Mg(H2PO2)2·6H2O (P42/nmc)
functional: r²SCAN+rVV10
V/N: 9 Å³ per atom
measured: volume = 9.40 Å³/atom (295 K, diffraction)

InScSe2 (R-3m, No. 166)
functional: r²SCAN+rVV10
bulk modulus K: 48 GPa

pyroxene CoGe2O6Sr
functional: r²SCAN+U
mean Co spin magnetic moment including the spin polarization it induces: 3 μB

Mg2MnO6Sn (R3, No. 146)
functional: r²SCAN+U
root-mean-square displacement of Mg along one axis at 0 K: 0.048 Å
root-mean-square displacement of Mn along one axis at 0 K: 0.033 Å
root-mean-square displacement of Sn along one axis at 0 K: 0.029 Å
root-mean-square displacement of O along one axis at 0 K: 0.051 Å

BaMgMo2O8 (P-3m1, No. 164)
functional: DFT-r2SCAN
high-frequency dielectric constant ε∞: 2.95
index of refraction: 1.72
refractive index anisotropy (Δn): 0.081
sub-gap reflectivity R: 0.070
electronic part of the polarisability (αel): 19.0 Å³ per formula unit
highest longitudinal-optic (LO) polar mode frequency: 964 cm⁻¹

Nd4O7Se3Si2 (I4_1/amd, No. 141), at 300 K
functional: DFT-r2SCAN
cubic anharmonic force as a percentage of the harmonic force at classical thermal displacements: 14
percentage contribution of four-phonon processes to the scattering of heat-carrying phonons: 20
percentage of lattice thermal conductivity from wave-like tunnelling: 29

TaNbSe4 (P-6m2)
functional: r²SCAN+rVV10
energy separation to the next valence band of the same spin: 0.09 eV

As4HfSc2Y (P2/m, No. 10)
functional: DFT-r2SCAN
elastic constant C44: 81.5 GPa
elastic constant C55: 81.5 GPa
elastic constant C66: 66.5 GPa
elastic constant C15: -21.7 GPa
elastic constant C25: 21.4 GPa
elastic constant C35: -1.0 GPa

Al2MgY (P4/mmm, No. 123)
functional: DFT-r2SCAN
Al-site Vzz: 2.12 ×10²¹ V/m²
EFG asymmetry (Al): 0.77
Al quadrupolar coupling magnitude: 7.51 MHz
highest Al NQR frequency: 2.06 MHz

Sn2Ge2O7 (P-1)
functional: DFT-r2SCAN
shortest Ge–O bond length: 1.71 Å
shortest Sn–O bond length: 1.98 Å

Ag3AuLa2Sn4 (P-4m2, No. 115)
functional: DFT-r2SCAN
5d-projected local density of states at the Fermi level per eV per lanthanum atom: 0.67
4f-projected local density of states at the Fermi level per eV per lanthanum atom: 0.13
4d-projected local density of states at the Fermi level per eV per silver atom: 0.078
5d-projected local density of states at the Fermi level per eV per gold atom: 0.12
5s-projected local density of states at the Fermi level per eV per tin atom: 0.049
5p-projected local density of states at the Fermi level per eV per tin atom: 0.44

Bi2MgSr2 (Cmc2_1, No. 36), at 300 K
functional: r²SCAN+rVV10
wavenumber below which modes carry 50% of the heat in a polycrystal with 100 nm grains: 35 cm⁻¹
wavenumber below which modes carry 90% of the heat in a polycrystal with 100 nm grains: 76 cm⁻¹

zinc blende GaP (F-43m, No. 216)
functional: PBEsol, with HSE06's band energies
acoustic-mode share of the resistance to electron transport, to the nearest 5 percent: 60 %
momentum relaxation time τm of electrons: 63 fs
electron mobility along the highest-mobility axis (full matrix elements): 320 cm²/Vs
abs(S) at ne = 10¹⁸ cm⁻³ (same model): 470 μV K⁻¹
DOS effective mass m*d of electrons with HSE06 band energies: 1.38 mₑ
acoustic scattering fraction of the p-type resistivity ρac/ρ (nearest 5%): 30 %

AlGa2N4Sc (Pm, No. 6), +6.75% shear strain between [100] and [010]
functional: DFT-PBEsol
calculated minimum vertical band gap: 2.581 eV

Co3Si (P6_3/mmc, No. 194), +2% biaxial strain in the (10-10) plane
functional: rSCAN
average DOS within approximately ±0.2 eV of the Fermi level: 0.969 states/eV per atom

ZnCr2Se2S2 (F-43m), at 300 K
functional: DFT-r2SCAN
heat-carrier mean free path (median): 230 nm
median group velocity of heat-carrying phonons: 2.8 km s⁻¹
thermal-conductivity-weighted median phonon lifetime: 60 ps

melt-quenched amorphous germanium-tellurium-selenium (43 at.% Ge, 21 at.% Te and 36 at.% Se)
functional: r²SCAN with HSE06's shift
remark: a learned potential made the glass
real part of the refractive index at 1550 nm: 3.615

Sn4GeTe5 (I4), +2.25% shear strain between [100] and [001]
functional: PET-OMat-S (machine-learned potential)
minimum optical phonon frequency ω_min at the Γ point (imaginary modes negative): 37.84 cm⁻¹

AgF6Rb2Y (P2_1/c, No. 14)
functional: DFT-r2SCAN
convex hull distance ΔE_hull: 39 meV/atom
atomization energy per atom: 4.57 eV per atom
D_calc: 4.32 g/cc

InPd2SbTi2 (I-42d, No. 122)
functional: r²SCAN shifted to the HSE06 gap
no(589 nm): 4.01
refractive index at 589 nm for light polarized along c: 3.76

CaIrSr3 (C2/c, No. 15)
functional: r²SCAN+rVV10
Ca-site Vzz: -2.40 ×10²¹ V/m²
EFG asymmetry (Ca): 0.73
Ca quadrupolar coupling magnitude: 2.37 MHz
highest Ca NQR frequency: 0.479 MHz

ClErMoO4 (C2/m, No. 12), O_Cl
functional: r²SCAN with HSE06 band edges
ZPL position for hole capture by a center of charge -1: 1.92 eV
classical hole capture barrier from the configuration coordinate diagram (initial charge -1): 0.06 eV

LaIr2Ga2 (I4/mmm)
functional: DFT-r2SCAN
bulk modulus K: 128 GPa

Bi4Cu4S9 (Pnma), Br on S's site, site 4c at 0.03 0.25 0.88
functional: DFT-HSE06
transition level ε(+1/−1) measured from the VBM: 1.44 eV
transition level ε(+1/−1) measured down from the CBM: 0.11 eV